Computed values

SrAu10Al2 (No. 69) / DFT (r2SCAN) / unscreened plasma energy of the conduction electrons: 4.71 eV / lowest unscreened intraband plasma energy over electric-field directions: 4.29 eV / plasmonic figure of merit −ε′/ε″ at 633 nm: 0.87 / solar absorptance of an opaque sample: 28 % / T_lum (film thickness 10 nm): 26 % / bandwidth of hyperbolic dispersion: 0.00 eV
Fe4Cu2Al3Ga3 (No. 139) / DFT (r2SCAN) (remark: doubtful: it includes the strain energy of another functional's geometry) / ΔE_mix vs. P4/mmm Fe2CuAl3 and P4/mmm Fe2CuGa3: 1.436 meV per atom
Fe3Ir (No. 71) / DFT (r2SCAN) / D(E_F): 0.38 per eV per atom
Ba2TeSe (R3m) / r2SCAN+rVV10 / heat of formation: -2.15 eV per atom
Ba2Sc2O5 (C2/c), H substituting for O (site 2 of 4), 1 in 20 / DFT (PBEsol) / maximum spin magnetic moment on a single atom: 0.038 μ_B
Li2FeSnO4 (No. 119) / r2SCAN+U / ρ: 5.23 g/cm³
SrTcH9 (P63/mmc) / r2SCAN shifted to the HSE06 gap / ordinary refractive index at 589 nm: 2.02 / refractive index along the c axis at 589 nm: 2.11
perovskite CaZrS3 (Pnma), interstitial Zr / r2SCAN with HSE06 band edges (remark: further charges may be stable) / ε(4+/3+) − E_v: 1.45 eV / E_c − ε(4+/3+): 0.58 eV / ε(2+/+) − E_v: 1.89 eV / E_c − ε(2+/+): 0.14 eV
Immm Na2PtO2(010) on P4/nmm BaHBr(001) / r2SCAN+rVV10 / work per unit area to separate the interface into two free surfaces: 0.49 J/m^2 / shortest distance across the interface: 2.92 angstrom / interfacial dipole energy: -1.22 eV
magnesium(10-10) contact to platinum diselenide monolayer / r2SCAN+rVV10 / energy per unit area to separate the interface into unrelaxed slabs: 0.856 J/m^2 / interlayer spacing at the contact: 2.023 angstrom / work function Φ of the contact: 3.787 eV
CuGeO3 (No. 14), temp. 300 K / DFT (r2SCAN) / cubic anharmonic force as a percentage of the harmonic force at classical thermal displacements: 14 / percentage of the inverse lifetime of heat-carrying phonons due to four-phonon collisions: 4 / wave-like tunneling share of κ_L in percent: 4
BaSrAl4 (F-43m) / DFT (r2SCAN) / real part of the dielectric constant at a wavelength of 633 nm: -10 / imaginary part of the relative permittivity at 633 nm: 19
Ta–Ni–Ti amorphous alloy (71 at.% Ta, 18 at.% Ni and 11 at.% Ti) / DFT (r2SCAN) (remark: a learned potential made the glass) / mass density: 14.2 g/cm³
Ir2ZnGe (No. 225) / DFT (PBEsol) / ρ: 15.87 g/cm³ / energy above the lowest-energy combination of other phases: 65 meV per atom / DOS at the Fermi level: 0.33 per eV per atom
Ta3Pd2 (No. 139), in the V3Pd2 lattice / DFT (PBEsol) / bulk resistivity × MFP, c direction: 20.25 10⁻¹⁶ Ω m²
Cu2B2SSe3 (P1) / DFT (PBEsol) (remark: doubtful: it relaxed to a cell whose proportions differ from the given one's by over 8%) / heat of formation: -0.20 eV per atom
celestine (SrSO4) (Pnma), electrons / HSE06 + SOC / peak τ-scaled power factor σS²/τ at room temperature: 2.9 ×10¹⁰ W/(m K² s) / peak τ-scaled power factor σS²/τ at 600 K: 7.9 ×10¹⁰ W/(m K² s) / peak τ-scaled power factor σS²/τ at 900 K: 14 ×10¹⁰ W/(m K² s)
USi3 (No. 221) / DFT (r2SCAN) / volume: 16.3 Å^3/atom [experimental value: volume = 16.36 Å³/atom (diffraction)]
MnSnWO6 (P-31c) / r2SCAN+U / shear modulus: 55.2 GPa / Young's modulus (Y): 144 GPa / Poisson's ratio: 0.31 / ρ: 6.91 g/cm³ / incompressibility K: 114 GPa / elastic anisotropy (universal index): 0.69
Zr3As2 (No. 62) / DFT (r2SCAN) / interband ε_2 at 3 eV: 13 / interband ε_2 at 5 eV: 10
Sr2Rh12Si7 (No. 174) / DFT (r2SCAN) / D(E_F): 0.48 per eV per atom
ZnTl2Se4 (I-42m) / DFT (PBEsol) / lowest zone-center optical phonon frequency (negative if imaginary): 45.22 cm⁻¹
SbNO (No. 9) / DFT (r2SCAN) / volume: 20.1 Å^3/atom
(112)-oriented PdAu3 surface (No. 139) / DFT (r2SCAN) / γ_surf: 1.06 J/m^2